| crystal | space group | case | theory | remark | result | measured |
|---|---|---|---|---|---|---|
| 2H beta-GaSe | - | carriers: electrons | a thermal average over PBEsol's bands (fitted to HSE06's) | - | electron conductivity effective mass (HSE06) 0.197 m_0 | - |
| Ti2Fe2NiSi | Ama2 | - | r2SCAN meta-GGA | - | theoretical density 6.36 g cm⁻³; cohesive energy (E_coh) 5.14 eV/atom; electronic density of states at the Fermi level N(E_F) 0.929 per eV per atom | - |
| beta-cristobalite SiO2 | No. 122 | (001) plane strained biaxially by +2% | rSCAN | - | conduction-band effective mass 0.56 m_0 | SiO2 (amorphous): electron mass 0.5 m_e (film, tunnelling effective mass, thermally grown thin oxide, Fowler-Nordheim tunnelling) |
| Pr3Sm2Au4 | No. 193 | - | r2SCAN meta-GGA | - | theoretical density 10.22 g cm⁻³; decomposition energy ΔE_d (compound minus competing phases) 100 meV/atom; electronic density of states at the Fermi level N(E_F) 0.90 per eV per atom | - |
| WPtIn4 | F222 | - | r2SCAN+rVV10 | - | theoretical density 12.07 g cm⁻³; decomposition energy ΔE_d (compound minus competing phases) 408 meV/atom; cohesive energy (E_coh) 4.07 eV/atom | - |
| Ba2AlS3Cl | No. 11 | - | GGA-PBE | - | theoretical density 3.32 g cm⁻³; decomposition energy ΔE_d (compound minus competing phases) 98 meV/atom; cohesive energy (E_coh) 4.40 eV/atom | - |
| LiAg | No. 221 | at the lattice parameters of ScAg | PBE+SOC | doubtful | mean magnitude of the group velocity on the Fermi surface 9.003 10⁵ m/s | - |
| purple gold (AuAl2) | - | - | r2SCAN meta-GGA | - | volume per atom 18 Å^3/atom | volume 18.00 Å³/atom (diffraction) |
| ScCuS2 | P3m1 | +1.6% uniaxial strain along [0001] | GGA-PBEsol | - | hole conductivity effective mass (directional harmonic mean) 0.407 m_0; strain-induced change in total energy 1.712 meV/atom; σ_uniaxial (tensile > 0) 2.074 GPa | - |
| ordered Sn0.5Si0.5C | No. 187 | - | r2SCAN+rVV10 | doubtful | hole conductivity effective mass (directional harmonic mean) 0.311 m_0 | - |
| Li3Ga2 | No. 166 | - | SCAN | - | theoretical E_g 0.0 eV | - |
| UPtGe | No. 62 | - | r2SCAN meta-GGA | - | exothermicity of the reaction with ice 2.00 eV per molecule | - |
| Cd(SCN)2 | No. 12 | - | r2SCAN+D4 | - | lowest zone-center optical phonon frequency 57 cm-1; highest Γ-point phonon frequency including LO–TO splitting 2224 cm-1 | - |
| SrRhPb3 | I4mm | - | GGA-PBEsol | - | ΔH_f -0.3 eV/atom | - |
| YScAl2N4 | No. 99 | - | GW (G0W0@PBE) | - | theoretical lowest direct bandgap 1.018 eV | - |
| La4Si2PSe2 | No. 164 | - | GGA-PBEsol | - | ΔH_f -1.5 eV/atom | - |
| AgSb2S3Br | No. 11 | - | r2SCAN meta-GGA | - | theoretical density 4.73 g cm⁻³; decomposition energy ΔE_d (compound minus competing phases) 58 meV/atom; cohesive energy (E_coh) 2.90 eV/atom | - |
| Ba3Tc2O7 | No. 139 | - | r2SCAN meta-GGA | - | volume per atom 15 Å^3/atom | - |
| Fe2OF4 | No. 9 | - | r2SCAN+U fit to orders | - | width of the magnon spectrum from mapping the energies of magnetic orders onto a spin model 68 meV; Weiss temperature θ from a fit to spin-configuration energies -762 K; magnon velocity from energy mapping 20.3 km s⁻¹; MFA antiferromagnetic transition temperature T_N by energy-mapping analysis 575 K | - |
| YCuS2 | No. 166 | - | GGA-PBE | - | theoretical density 3.48 g cm⁻³; cohesive energy (E_coh) 4.80 eV/atom | - |
| Zr3CN2 | I4/mmm | - | r2SCAN meta-GGA | - | compression modulus 252 GPa | - |
| rock-salt CsF | No. 225 | - | TASK | - | theoretical E_g 8.0 eV | band gap 10.0 eV |
| YPd6Pb | Fm-3m | - | GGA-PBEsol | - | resistivity ρ at 300 K 13 μΩ-cm | - |
| Zr5Si3 | No. 140 | - | r2SCAN meta-GGA | - | theoretical density 5.87 g cm⁻³; cohesive energy (E_coh) 6.14 eV/atom; electronic density of states at the Fermi level N(E_F) 0.808 per eV per atom | Zr5Si3 (P63/mcm): density 5.82 g/cm³ |